r2SCAN gives tetragonal Mg2Rh4GaGe (space group P4/mmm, tetragonal) a mean Mg Bader volume of 4.8 Å3, a mean Rh Bader volume of 18.8 Å3, a mean Ga Bader volume of 12.2 Å3 and a mean Ge Bader volume of 13.6 Å3.
r2SCAN shifted to the HSE06 gap predicts that tetragonal Ca2CuF6 (space group P42/mnm, tetragonal) has a long-wavelength refractive index of 1.42, a high-frequency dielectric constant of 2.02, an index of refraction at 589 nm of 1.43, a zero-frequency electronic birefringence Δn(0) of 0.008, a Δn at 589 nm of 0.008 and a constringence of 100.
r2SCAN predicts that orthorhombic PrNiIn4 (space group Cmcm, orthorhombic) (remark: metallic, and in good metals electrons carry most of the heat) has a B/G of 2.07, a vl of 3.87 km/s, a transverse sound velocity of 2.10 km/s, an average speed of sound of 2.34 km/s, a Debye temperature (ΘD) of 247 K and a minimum lattice thermal conductivity κ_min of 0.56 W/(m·K).
r2SCAN+rVV10 gives an In(101) contact to single-layer BiOI an unrelaxed work of separation W_sep of 0.314 J m⁻², an equilibrium interlayer distance deq of 3.533 Å, a WF of the contact of 3.945 eV and an E_vac(with sheet) − E_vac(without sheet) of 0.406 eV.
PET-OMAD-S+D3(BJ) (machine-learned potential) gives rhombohedral YZnAsS (space group R-3m, rhombohedral) a lowest q = 0 optical phonon frequency ν_opt (minus sign if imaginary) of 56.92 cm^-1.
r2SCAN-L predicts that monoclinic LiH3O2 (space group C2/m, monoclinic) has an average electron effective mass of 0.57 m_0.
r2SCAN gives orthorhombic CeBeSc2N4 (space group Cmcm, orthorhombic) a Sc quadrupolar coupling constant CQ (absolute value) of 2.34 MHz and a highest NQR transition frequency for Sc of 0.500 MHz.
r2SCAN gives monoclinic Cu3S2Cl2 (space group P2/m, monoclinic) a bare plasma frequency ωpl of 2.01 eV, an RMS Fermi velocity of 2.91 ×10⁵ m/s, a resistivity–mean free path product (ρλ) of 38.0 ×10⁻¹⁶ Ω m², a plasma frequency along the direction where it is lowest of 1.04 eV, a maximum Drude plasma frequency of 2.74 eV and a ρ × λ (best axis) of 24.4 ×10⁻¹⁶ Ω m².
DD-PBE0+SOC predicts that orthorhombic Mg2SiO4 (space group Cmc21, orthorhombic) has a theoretical band gap Eg of 8.3 eV. Experiment gives Mg2SiO4 (forsterite, Pnma) a band gap of 8.4 eV (single crystal).
PBE+D3 gives cubanite (CuFe2S3) (space group Pnma, orthorhombic) (remark: D3 may have made this false) a bulk elastic modulus of 69 GPa. Experiment gives it a bulk modulus of 64 GPa (orthorhombic cubanite, powder, 300 K, XRD volume compression).
r2SCAN predicts that orthorhombic Dy2ReB6 (space group Pbam, orthorhombic) has a bulk elastic modulus of 216 GPa.
r2SCAN gives AgHf2TeO8 (space group Cmmm) an Ag 4d orbital occupancy per atom of 9.4, an occupied Ag 4d band centre relative to the VBM of -2.97 eV, a Hf 5d orbital occupancy per atom of 1.7, an occupied Hf 5d band centre relative to the VBM of -4.21 eV, a Te 5s orbital occupancy per atom of 0.7 and an occupied Te 5s band centre relative to the VBM of -10.41 eV.
r2SCAN+SOC predicts that valence-band holes in orthorhombic InOBr (space group Pmmn, orthorhombic) has a S at carrier concentration 1e+18 cm⁻³ and T = 600 K of 756 uV/K, a S at carrier concentration 1e+19 cm⁻³ and T = 600 K of 558 uV/K, a S at carrier concentration 1e+20 cm⁻³ and T = 600 K of 363 uV/K and a S at carrier concentration 1e+21 cm⁻³ and T = 600 K of 185 uV/K.
r2SCAN gives orthorhombic Hg3ZnS4 (space group Amm2, orthorhombic) a theoretical band gap Eg of 0.3 eV.
r2SCAN+rVV10 gives (SiO2)0.776(Na2O)0.224 glass (remark: a learned potential made the glass) a ρ of 2.35 g/cm³.
revTPSS predicts that spinel MnV2O4 has a m_spin(Mn) of 3.74 μB and a m_spin(V) of 1.39 μB. In the lab, MnV2O4 (Fd-3m) shows an ordered moment of 4.2 μB (for Mn, roughly, at 5 K, by neutron diffraction, on a powder) and an ordered moment of 1.3 μB (for V, roughly, at 5 K, by neutron diffraction, on a powder).
r2SCAN+U predicts that Sr2Ni(SeO3)2Cl2 (space group P21/c) has a Ni 3d orbital occupancy per atom of 8.2, an occupied Ni 3d band centre relative to the VBM of -2.49 eV, a Se 4p orbital occupancy per atom of 2.1, an occupied Se 4p band centre relative to the VBM of -4.80 eV, a Cl 3p orbital occupancy per atom of 5.7 and an occupied Cl 3p band centre relative to the VBM of -1.42 eV.
HSE06 predicts that the complex formed by Re incorporated on the W sublattice and P incorporated on the Se sublattice (ReW–PSe) in 2H-WSe2 (remark: the donor level of Re_W is probably too deep) has an E_bind (positive = bound) for P_Se⁻ + Re_W⁺ -> (P_Se–Re_W)⁰ of 0.63 eV.
HSE06 gives monoclinic PaSBr3 (space group C2/m, monoclinic) a theoretical monolayer energy gap of 2.90 eV.
HSE06 with r2SCAN's spin-orbit shift predicts that a vertical MoTeS/SnSe2 heterostructure of monolayers has a theoretical bandgap of SnSe2 of 1.452 eV and a theoretical bandgap of MoTeS of 1.490 eV.
r2SCAN gives monoclinic VW2MoCr (space group P21/m, monoclinic) a V 3d orbital occupancy per atom of 3.8, a DOS-weighted average of E − EF over occupied V 3d states of -1.85 eV, a W 5d orbital occupancy per atom of 4.9, a DOS-weighted average of E − EF over occupied W 5d states of -2.94 eV, a Mo 4d orbital occupancy per atom of 5.3 and a DOS-weighted average of E − EF over occupied Mo 4d states of -2.68 eV.
r2SCAN+rVV10 predicts that C6H6N9Na3O3 (space group P-62c) (remark: without LO-TO splitting) has a top zone-centre optical mode of 3761 cm^-1.
MACE-MPA-0+D3(BJ) (machine-learned potential) gives an atomically thin sheet of monoclinic SnGeSe4 (space group C2/c, monoclinic) (layer count 2) an energy of cleavage of 0.4 J m⁻².
Boltzmann equation in r2SCAN predicts that cubic Cs4B6Bi3Sb8 (space group F23, cubic) (temperature: 300) has a mean relative phonon linewidth at 300 K (r2SCAN) of 3.9 %.